DFT results

Formula & Space group & System & Theory & Remark & Result & expt. \\
\hline
NpRb$_{3}$O$_{4}$ & P2/c & - & r²SCAN & - & energy above hull 0.0 meV/atom; cohesive energy 4.65 eV/atom; density 5.78 g/cm³; formation energy with spin-orbit coupling -2.418 eV/atom & - \\
2D heterostructure HfS$_{2}$/ZrSe$_{2}$ & - & - & r²SCAN+rVV10 with HSE06 band edges & this method failed a lab check: barrier for holes & hole barrier from the lower sheet into the upper 0.873 eV & - \\
CaCO$_{3}$-IIIb & - & - & r²SCAN & - & vibrational free energy (50 K) 101 meV/atom; vibrational free energy (100 K) 100 meV/atom; vibrational free energy (200 K) 91 meV/atom; vibrational free energy (298 K) 76 meV/atom; vibrational free energy (600 K) -1 meV/atom; vibrational free energy (1000 K) -152 meV/atom & - \\
AgTi$_{2}$ & I4/mmm & - & r²SCAN & - & plasma frequency 3.97 eV; rms Fermi velocity 4.43 ×10⁵ m/s; resistivity times mean free path 14.7 ×10⁻¹⁶ Ω m²; lowest plasma frequency 3.69 eV; highest plasma frequency 4.49 eV; resistivity times mean free path along best axis 10.8 ×10⁻¹⁶ Ω m² & - \\
PrOBr & P4/nmm & interstitial Br & HSE06 & 4f levels left out & transition level above valence band (+1/0) 1.81 eV; transition level below conduction band (+1/0) 3.71 eV; transition level above valence band (0/-1) 1.96 eV; transition level below conduction band (0/-1) 3.57 eV & - \\
Ba2TiGeO6 & Fm-3m & - & LDA & - & shear modulus (Hill average) 124.0 GPa; Young's modulus (Hill average) 306.9 GPa; elastic constant C11 329.6 GPa; elastic constant C12 127.7 GPa; elastic constant C44 142.2 GPa & - \\
Ga$_{2}$MnBr$_{6}$Cl$_{2}$ & C2/m & - & r²SCAN+U+rVV10 & - & magnetic moment 0.00 μB/atom & - \\
RhNb$_{3}$P$_{6}$O$_{24}$ & R3 & - & r²SCAN & - & theoretical band gap 2.00 eV & - \\
teepleite (Na$_{2}$BO$_{4}$H$_{4}$Cl) & - & calculated at 300 K & r²SCAN & - & cubic forces at classical thermal displacements percent of harmonic 17 & - \\
amorphous Al$_{2}$O$_{3}$-doped TiO$_{2}$ (24.2 mol% Al$_{2}$O$_{3}$) & - & - & r²SCAN+rVV10 & a learned potential made the glass & electronic dielectric constant 4.63; static dielectric constant 22.6 & - \\
C15H10MnO7 & C2/c & - & r²SCAN+rVV10 & - & magnetic moment 0.00 μB/atom & - \\
beta-V$_{2}$Mg$_{2}$O$_{7}$ & - & - & r²SCAN & - & static dielectric constant 11.8 & static permittivity 10.5 (polycrystal, microwave dielectric measurement) \\
AuTi$_{2}$ZrC & P4/mmm & - & r²SCAN & - & quadrupole coupling size (Ti) 76.2 MHz; highest NQR line (Ti) 16.3 MHz; field gradient's asymmetry (C) 0.00 & - \\
GaIr$_{2}$Sc$_{6}$ & Immm & - & r²SCAN & - & permittivity at 633 nm (ε1) -1.3; permittivity at 633 nm (ε2) 18 & - \\
Ca$_{2}$SrBaO$_{2}$S$_{2}$ & P3m1 & with the lattice vectors of BaSrCd$_{2}$O$_{2}$S$_{2}$ & GGA-PBEsol & - & lowest optical phonon at the zone centre (negative if imaginary) 53.67 cm⁻¹; mean electronic relative permittivity 4.181; long-wavelength refractive index (mean over directions) 2.045; birefringence (extraordinary less ordinary index) -0.007 & - \\
V$_{3}$S$_{4}$ & C2/m & - & GGA-PBEsol & not the ground state & magnetic moment 0.25 μB/atom & - \\
LuTaO4 & I41/a & Zr on Lu's site, in the growth that favours it most & r²SCAN with HSE06 band edges & - & formation energy with Fermi level at valence band top (charge +1) -4.12 eV; formation energy with Fermi level at valence band top (charge 0) 0.82 eV; formation energy with Fermi level at valence band top (charge -1) 6.74 eV & - \\
HoNd$_{2}$Tl$_{3}$S$_{6}$ & C2/m & - & r²SCAN+rVV10 & 4f levels left out & energy above hull 4 meV/atom; density 6.48 g/cm³; formation energy with spin-orbit coupling -1.662 eV/atom & - \\
C$_{8}$H$_{8}$Br$_{2}$ & P2$_{1}$/c & - & r²SCAN+rVV10 & - & mean on site force constant (C) 743 N/m; mean on site force constant (H) 224 N/m; mean on site force constant (Br) 131 N/m & - \\
C$_{18}$H$_{11}$O$_{7}$PRe$_{2}$ & P$\bar{1}$ & - & r²SCAN+rVV10 & - & energy above hull 308 meV/atom; cohesive energy 5.53 eV/atom; density 2.59 g/cm³; formation energy with spin-orbit coupling -0.296 eV/atom & - \\
InAl$_{3}$Ga$_{4}$As$_{6}$Sb$_{2}$ & Cm & - & r²SCAN & - & volume 25.0 Å³/atom & - \\
Si11C & P3m1 & - & r²SCAN+SOC & - & density of states within about 0.4 eV of the Fermi level 0.058 states/eV per atom & - \\
Ti$_{7}$HfBa$_{8}$O$_{24}$ & I4mm & (110) surface, half a plane of O termination above Ba$_{4}$Ti$_{4}$O$_{4}$, from the bulk band edges & r²SCAN & - & surface ionization energy 5.27 eV & - \\
Im$\bar{3}$m Cs(110)/Pm$\bar{3}$m LaZn(110) & - & - & r²SCAN+rVV10 & - & work of separation 0.57 J/m²; shortest distance across 3.67 Å; contact potential -1.03 eV & - \\